[DFT (r2SCAN)] orthorhombic MgAlGaSe4 (P222, orthorhombic), 1 + 1 superlattice (remark: doubtful): hole effective mass (harmonic mean over directions) = 1.264 m₀
[DFT (r2SCAN)] Zr4ON (I41md): calculated density = 6.81 g/cm3, decomposition energy (negative if stable) = 20 meV/atom, energy of cohesion = 6.73 eV/atom, electronic DOS g(EF) = 0.40 per eV per atom
[hybrid DFT (HSE06)] orthorhombic YFeO3 (Pnma, orthorhombic), on the r2SCAN+U structure: calculated direct band gap = 3.66 eV; vs experiment: band gap = 2.58 eV
[r2SCAN+SOC] cubic Fr2TlInBr6 (Fm-3m, cubic): volume = 39.5 A^3/atom
[DD-r2SCANH] tetragonal Ag3CuS2 (I4_1/a, tetragonal): calculated smallest valence-to-conduction band gap at the same k-point = 1.950 eV, median energy of optical transitions = 4.874 eV; vs experiment: Ag3CuS2 (I41/amd): optical gap = 1.05 eV (at room temperature, by diffuse reflectance, on a powder)
[DFT (r2SCAN)] orthorhombic Ni3AgCuGa3 (Pmm2, orthorhombic), at 4 GPa: volume = 12.7 A^3/atom
[r2SCAN+U] tetragonal ZnMnO2 (I-42d, tetragonal): bulk elastic modulus = 134 GPa
[DFT (r2SCAN)] monoclinic Ba8Cr3N8 (C2/m, monoclinic): average net Bader charge per Ba atom = 1.30 e, average net Bader charge per Cr atom = 0.79 e, average net Bader charge per N atom = -1.59 e
[hybrid DFT (HSE06)] trigonal TlAlMo2O8 (P-3m1, trigonal): calculated direct band gap = 5.32 eV, calculated fundamental gap including spin–orbit effects = 5.19 eV, calculated minimum direct band gap with spin-orbit coupling = 5.25 eV
[r2SCAN+rVV10] Y3Co7Pt2 (R-3m) (remark: doubtful: it includes the strain energy of another functional's geometry): formation enthalpy = -0.31 eV/atom
[DFT (r2SCAN)] tetragonal ordered Pt3In0.5Ga0.5 (P4/mmm, tetragonal): reflectivity (450 nm) = 63 %, reflectivity (550 nm) = 65 %, reflectivity (633 nm) = 62 %, reflectivity (650 nm) = 61 %
[DFT (r2SCAN)] monoclinic Sr2CrRuO6 (C2/m, monoclinic), 99Ru Mössbauer spectrum: isomer shift (IS) at the Ru site relative to Ru metal = -0.01 mm/s, electric quadrupole interaction parameter eQV_zz for ruthenium = -0.02 mm/s, electric field gradient (EFG) Vzz at ruthenium nuclei = -0.20 ×10²¹ V/m², asymmetry parameter η of the Ru EFG tensor = 0.46
[DFT (r2SCAN)] tetragonal AuSn5As4 (I4/mmm, tetragonal): density of states at the Fermi level = 0.40 per eV per atom
[r2SCAN+rVV10] NaTlCd2Te4 (I-42m): calculated density = 5.45 g/cm3, decomposition energy (negative if stable) = 68 meV/atom, energy of cohesion = 2.50 eV/atom
[PET-OMAD-S (machine-learned potential)] trigonal Nb5WC3N3 (P3m1, trigonal): volume = 10.6 A^3/atom
[DFT (r2SCAN)] cubic BaSrMgIrO6 (F-43m, cubic): maximum local moment m_max = 1.10 μ_B, spontaneous magnetization = 0.00 T, energy advantage of parallel spin alignment over the best alternative arrangement = -78 meV per magnetic atom
[the Boltzmann equation for a metal (r2SCAN, scaled by Ziman's formula, with PBEsol's spin-orbit correction)] tetragonal TaMo4 (I4/mmm, tetragonal): ρph(77 K) from Ziman's formula (r2SCAN, with any SOC correction) = 0.61 uOhm cm
[r2SCAN+rVV10] orthorhombic Ba2BiMnSe5 (Cmc2_1, orthorhombic): volume = 29.5 A^3/atom
[r2SCAN+rVV10 with HSE06 band edges] monoclinic Na3DyCl6 (P2_1/c, monoclinic) (remark: only lower bounds): n-type doping limit below the CBM = 1.30 eV
[DFT (PBEsol)] (010)-oriented orthorhombic ScTi2Sb surface (Cmcm, orthorhombic), 9.8 Å film: average DOS within approximately ±0.2 eV of the Fermi level = 1.513 states/eV per atom
[r2SCAN shifted to the HSE06 gap] monoclinic Na3Mg2SbS6 (C2/m, monoclinic): refractive index at 589 nm normal to the ab plane = 2.37, refractive index along the b axis at 589 nm = 2.62, refractive index at 589 nm for light polarized along a = 2.62
[DFT (r2SCAN)] Sn4SbTe2 (R-3m): volume = 33.2 A^3/atom
[DFT (r2SCAN)] orthorhombic Hf3NiRh2Ga2Al (Amm2, orthorhombic): ε2^inter(3 eV) = 17, ε2^inter(5 eV) = 12
[optB88-vdW] monoclinic Hf3PtS8 (P2/m, monoclinic): hole effective mass (harmonic mean over directions) = 1.003 m₀